DFT results

Compound, Symmetry, Theory, Remark, Result, measured
Al3Sr3N5, "P-1, #2", DFT-r2SCAN, -, formation energy relative to the convex hull 0.0 meV/atom; cohesive energy of the solid 4.94 eV per atom; ρ_calc 4.26 g cm⁻³, -
FeSO3, "R-3, #148", r2SCAN+U, "One compound that might be among its lowest competing phases, Fe7S8 (from the Materials Project, space group P3_121, with 45 atoms in its primitive cell), went uncalculated, so the energy above the hull may be too low", formation energy relative to the convex hull 83 meV/atom, -
ordered Sr0.5Ca0.5As, "P-62m, #189", r2SCAN+rVV10, -, formation energy relative to the convex hull 9 meV/atom; cohesive energy of the solid 3.86 eV per atom; ρ_calc 4.07 g cm⁻³, -
NdKTe2, "R-3m, #166", r2SCAN+rVV10, 4f levels left out, formation energy relative to the convex hull 0.0 meV/atom; ρ_calc 4.94 g cm⁻³; formation energy with SOC -1.661 eV per atom, -
CrCa2N3, "C2/c, #15", DFT-r2SCAN, -, formation energy relative to the convex hull 39 meV/atom; cohesive energy of the solid 4.79 eV per atom; ρ_calc 3.55 g cm⁻³, -
Na3Ce2C4O12F, "P63/mmc, #194", r2SCAN+U, -, formation energy relative to the convex hull 3 meV/atom; ρ_calc 4.00 g cm⁻³, -
C34H22S4, "C2/m, #12", r2SCAN+rVV10, -, formation energy relative to the convex hull 201 meV/atom; cohesive energy of the solid 5.35 eV per atom; ρ_calc 1.43 g cm⁻³, -
RuNiRbCl6, "P312, #149", r2SCAN+U+rVV10, -, formation energy relative to the convex hull 50 meV/atom; ρ_calc 3.15 g cm⁻³, -
C17H16N4, Pc, r2SCAN+rVV10, -, formation energy relative to the convex hull 239 meV/atom; cohesive energy of the solid 5.02 eV per atom; ρ_calc 1.34 g cm⁻³, -
Al2Cs3F9, "P63/mmc, #194", DFT-r2SCAN, -, formation energy relative to the convex hull 0.0 meV/atom; cohesive energy of the solid 4.80 eV per atom; ρ_calc 4.22 g cm⁻³, -
C5H8N6O, P-1, r2SCAN+rVV10, -, formation energy relative to the convex hull 79 meV/atom; cohesive energy of the solid 4.71 eV per atom; ρ_calc 1.64 g cm⁻³, -
RhGaMgO4, "P4122, #91", DFT-r2SCAN, -, formation energy relative to the convex hull 0.0 meV/atom; cohesive energy of the solid 5.01 eV per atom; ρ_calc 5.92 g cm⁻³, -
type III GdKP4O12, -, DFT-r2SCAN, -, formation energy relative to the convex hull 0.0 meV/atom; cohesive energy of the solid 5.57 eV per atom; ρ_calc 3.53 g cm⁻³, -
PaTe2At2, "C2/m, #12", r2SCAN+rVV10, -, formation energy relative to the convex hull 10 meV/atom; ρ_calc 7.50 g cm⁻³; formation energy with SOC -0.719 eV per atom, -
InScMnS3, "Cmcm, #63", DFT-r2SCAN, -, formation energy relative to the convex hull 93 meV/atom; cohesive energy of the solid 4.41 eV per atom; ρ_calc 3.89 g cm⁻³, -
high-temperature Ru2Ge3, -, DFT-r2SCAN, -, formation energy relative to the convex hull 6 meV/atom; cohesive energy of the solid 5.17 eV per atom; ρ_calc 9.14 g cm⁻³, "Ru2Ge3 (orthorhombic, Pbcn): density = 9.23 g/cm³"
FrCu2Cl6, C2/m, r2SCAN+rVV10, -, formation energy relative to the convex hull 10 meV/atom; ρ_calc 4.08 g cm⁻³; formation energy with SOC -1.089 eV per atom, -
Ga2MgO4, "Cm, #8", DFT-r2SCAN, -, formation energy relative to the convex hull 17 meV/atom; cohesive energy of the solid 5.05 eV per atom; ρ_calc 5.31 g cm⁻³, "Ga2MgO4 (spinel, Fd-3m): density = 5.317 g/cm³ (single crystal, X-ray density)"
SiICl2, "C2/m, #12", r2SCAN+rVV10, -, formation energy relative to the convex hull 42 meV/atom; cohesive energy of the solid 3.25 eV per atom; ρ_calc 2.74 g cm⁻³; formation energy with SOC -1.021 eV per atom, -
Tl2Cu2SnBr6, C2/m, r2SCAN+rVV10, -, formation energy relative to the convex hull 98 meV/atom; cohesive energy of the solid 2.94 eV per atom; ρ_calc 5.51 g cm⁻³; formation energy with SOC -0.599 eV per atom, -
YbSeO3F, "P21/c, #14", DFT-r2SCAN, -, formation energy relative to the convex hull 0.0 meV/atom; cohesive energy of the solid 4.69 eV per atom; ρ_calc 6.74 g cm⁻³; formation energy with SOC -2.385 eV per atom, -
PaSrRb2Se4, "P2/m, #10", r2SCAN+rVV10, -, formation energy relative to the convex hull 0.0 meV/atom; cohesive energy of the solid 4.48 eV per atom; ρ_calc 5.08 g cm⁻³; formation energy with SOC -1.822 eV per atom, -
Fr2P2S6, "Immm, #71", r2SCAN+rVV10, -, formation energy relative to the convex hull 0.0 meV/atom; ρ_calc 3.75 g cm⁻³; formation energy with SOC -0.820 eV per atom, -
LiK3P2O7, "C2221, #20", DFT-r2SCAN, -, formation energy relative to the convex hull 0.0 meV/atom; cohesive energy of the solid 4.86 eV per atom; ρ_calc 2.64 g cm⁻³, -
Na2(NH3)2B12H12, P-3m1, r2SCAN+rVV10, -, formation energy relative to the convex hull 50 meV/atom; cohesive energy of the solid 4.17 eV per atom; ρ_calc 1.19 g cm⁻³, -
TiBr2F, "Immm, #71", r2SCAN+U+rVV10, -, formation energy relative to the convex hull 0.0 meV/atom; ρ_calc 4.06 g cm⁻³, -
CuSr2O2F, "R-3m, #166", DFT-r2SCAN, -, formation energy relative to the convex hull 92 meV/atom; cohesive energy of the solid 4.96 eV per atom; ρ_calc 4.39 g cm⁻³, -
PaNa2Cl6, "P42/mnm, #136", r2SCAN+rVV10, -, formation energy relative to the convex hull 0.0 meV/atom; cohesive energy of the solid 4.12 eV per atom; ρ_calc 3.22 g cm⁻³; formation energy with SOC -2.230 eV per atom, -
Bi3O4F, "P2/c, #13", DFT-r2SCAN, -, formation energy relative to the convex hull 14 meV/atom; cohesive energy of the solid 3.90 eV per atom; ρ_calc 8.15 g cm⁻³; formation energy with SOC -1.356 eV per atom, -
VRaCsSe4, "P21/m, #11", r2SCAN+rVV10, -, formation energy relative to the convex hull 0.0 meV/atom; cohesive energy of the solid 4.07 eV per atom; ρ_calc 5.13 g cm⁻³; formation energy with SOC -1.468 eV per atom, -
Zn2PuNdSb2O2, "P4mm, #99", DFT-r2SCAN, 4f levels left out, formation energy relative to the convex hull 7 meV/atom; ρ_calc 7.99 g cm⁻³; total magnetic moment without the 4f contribution 0.00 μB per formula unit, -
LiUO6P, "P-1, #2", DFT-r2SCAN, -, formation energy relative to the convex hull 0.0 meV/atom; cohesive energy of the solid 5.91 eV per atom; ρ_calc 4.66 g cm⁻³; formation energy with SOC -2.874 eV per atom, -